First-principles data

Q: What does DFT (r2SCAN) give for Fe₆₄Ge₁₁B₂₅ glass (remark: a learned potential made the glass)?
A: The vibrational entropy at 300 K is 2.92 k_B per atom and the zero-point energy is 51.6 meV per atom.

Task: estimate the DFT (r2SCAN) result for CuAl.
Answer: volume change on formation from the elements 0.08 %, ΔfH -46.00 kJ/mol and E(compound) − E(competing phases) -6.32 kJ/mol

Q: What does harmonic phonons in HSE06 (as a correction to r2SCAN's, with PBEsol+U's Born charges) give for Sr₃IrO₆ (P2₁/c)?
A: The vibrational entropy at 298 K (HSE06) is 245 J/(mol K), the CV (298 K, harmonic, HSE06) is 203 J/(mol K), the first phononic band gap edge ratio ω_top/ω_bottom from HSE06 (1 when there is no gap) is 1.06, the highest zone-centre mode wavenumber from HSE06 neglecting LO/TO splitting is 756 cm-1, the wavenumber of the largest imaginary mode at the HSE06 level (written as negative, 0 if absent) is 0 cm-1 and the lowest zone-center optical phonon frequency (HSE06, imaginary shown as negative) is 72 cm-1.

Q: What does r2SCAN, harmonic, at constant volume give for Cu₆Al₅ (Cmmm)?
A: The harmonic phonon specific heat Cph at 298 K using the r2SCAN functional is 250 J/(mol K).

Q: What does DFT (r2SCAN) give for NiTe₂ (Pa3̄)?
A: The E_above_hull is 63 meV per atom, the cohesion energy is 3.23 eV atom⁻¹, the DOS(EF) is 0.16 per eV per atom, the γ_band is 1.14 mJ/(mol K²), the mass density is 7.70 g cm⁻³ and the formation enthalpy with spin-orbit coupling is -0.156 eV atom⁻¹.
Experimentally, NiTe2 (P-3m1) has a Sommerfeld coefficient of 4.59 mJ/(mol K²) (from the low-temperature heat capacity, on a single crystal) and a formation enthalpy of -21 kcal/mol (298 K). Experimentally, NiTe2 (melonite, P-3m1) has a density of 7.575 g/cm³ (X-ray density).

Task: estimate the PBEsol+DMFT result for Co₃NiSi₈ (Pm3̄m).
Answer: electronic specific heat coefficient Cel/T 13.66 mJ/(mol K²)

Task: estimate the DFT (r2SCAN) result for HfP (R3m).
Answer: E_above_hull 54 meV per atom, cohesion energy 6.26 eV atom⁻¹, DOS(EF) 0.16 per eV per atom, γ_band 0.76 mJ/(mol K²), mass density 9.67 g cm⁻³ and formation enthalpy with spin-orbit coupling -1.381 eV atom⁻¹
As measured, HfP (P63/mmc) has a density of 9.78 g/cm³ (X-ray).

Task: estimate the DFT (r2SCAN) result for CaAlGe (P6̄m2).
Answer: E_above_hull 26 meV per atom, cohesion energy 3.72 eV atom⁻¹, DOS(EF) 0.24 per eV per atom, γ_band 1.65 mJ/(mol K²) and mass density 3.41 g cm⁻³

Task: estimate the DFT (r2SCAN) result for Sc₄AgGa₁₂ (Im3̄m).
Answer: E_above_hull 51 meV per atom, cohesion energy 3.55 eV atom⁻¹, DOS(EF) 0.43 per eV per atom, γ_band 17.2 mJ/(mol K²) and mass density 6.32 g cm⁻³

Q: What does PBEsol+DMFT give for Rh₆CuNiAl₄ (I4/mmm) (-2.4% isotropic strain within the (001) plane)?
A: The electronic specific heat coefficient Cel/T is 32.12 mJ/(mol K²).

Task: estimate the r2SCAN+rVV10, harmonic, at constant volume result for α-V₂O₅ (Pmmn).
Answer: harmonic phonon specific heat Cph at 298 K using the r2SCAN functional 123.9 J/(mol K)
Measurements on V2O5 (Pmmn) find a heat capacity of 127.7 J/(mol K) (298.15 K, evaluated compilation).

Q: What does DFT (r2SCAN) give for La₆Ru₂Rh (C2/m)?
A: The E_above_hull is 32 meV per atom, the cohesion energy is 5.01 eV atom⁻¹, the DOS(EF) is 0.70 per eV per atom, the γ_band is 14.85 mJ/(mol K²) and the mass density is 6.72 g cm⁻³.

Task: estimate the DFT (r2SCAN) result for SrCeN₂ (R3̄m).
Answer: Cv(50 K) 19.6 J/(mol K), Cv(100 K) 49.6 J/(mol K), Cv(200 K) 78.4 J/(mol K), Cv(298 K) 88.8 J/(mol K), Cv(600 K) 96.8 J/(mol K) and Cv(1000 K) 98.8 J/(mol K)

Task: estimate the r2SCAN+rVV10 result for K2PtAs2 (Cmcm).
Answer: Cv(50 K) 58.0 J/(mol K), Cv(100 K) 95.5 J/(mol K), Cv(200 K) 115.5 J/(mol K), Cv(298 K) 120.5 J/(mol K), Cv(600 K) 123.5 J/(mol K) and Cv(1000 K) 124.5 J/(mol K)

Task: estimate the DFT (r2SCAN) result for CuAu₅ (Amm2).
Answer: E_above_hull 35 meV per atom, cohesion energy 3.49 eV atom⁻¹, DOS(EF) 0.28 per eV per atom, γ_band 3.96 mJ/(mol K²), mass density 17.34 g cm⁻³ and formation enthalpy with spin-orbit coupling 0.007 eV atom⁻¹

Task: estimate the DFT (r2SCAN) result for La₄Pd₉Al₂₄ (P1̄).
Answer: E_above_hull 0.0 meV per atom, cohesion energy 4.48 eV atom⁻¹, DOS(EF) 0.21 per eV per atom, γ_band 18.1 mJ/(mol K²) and mass density 5.45 g cm⁻³